compound  symmetry  measured  theory  result
ordered Ba3As0.5P1.5  R3  -  r2SCAN+rVV10 and r2SCAN  strongest Raman line 82 cm-1; strongest Raman line percent of area 44; strongest Raman line efficiency 2200 ×10⁻⁹ per cm per sr; total Raman efficiency 5000 ×10⁻⁹ per cm per sr; mean electronic permittivity 6.65
Pb2ZrTiO6  I4mm  PbZr0.5Ti0.5O3 (perovskite, P4mm): electronic permittivity = 5.64 (film, spectroscopic ellipsometry)  DFT (r2SCAN)  strongest Raman line 56 cm-1; strongest Raman line percent of area 19; strongest Raman line efficiency 570 ×10⁻⁹ per cm per sr; total Raman efficiency 3100 ×10⁻⁹ per cm per sr; mean electronic permittivity 6.02
Mg2TeS  R3m  -  r2SCAN+rVV10 and r2SCAN  strongest Raman line 266 cm-1; strongest Raman line percent of area 36; strongest Raman line efficiency 95 ×10⁻⁹ per cm per sr; total Raman efficiency 260 ×10⁻⁹ per cm per sr; mean electronic permittivity 4.50
inverse spinel Mg2TiO4  Imma  -  DFT (r2SCAN)  strongest Raman line 702 cm-1; strongest Raman line percent of area 29; strongest Raman line efficiency 89 ×10⁻⁹ per cm per sr; total Raman efficiency 310 ×10⁻⁹ per cm per sr; mean electronic permittivity 3.87
MgCdTe2  Pmn21  -  r2SCAN+rVV10 and r2SCAN  strongest Raman line 51 cm-1; strongest Raman line percent of area 36; strongest Raman line efficiency 150 ×10⁻⁹ per cm per sr; total Raman efficiency 420 ×10⁻⁹ per cm per sr; mean electronic permittivity 5.99
Zn2Sn3O8  C2/m  -  DFT (r2SCAN)  strongest Raman line 649 cm-1; strongest Raman line percent of area 68; strongest Raman line efficiency 280 ×10⁻⁹ per cm per sr; total Raman efficiency 410 ×10⁻⁹ per cm per sr; mean electronic permittivity 3.97
Ho2SiO5  P21/c  -  DFT (r2SCAN)  strongest Raman line 884 cm-1; mean electronic permittivity 3.51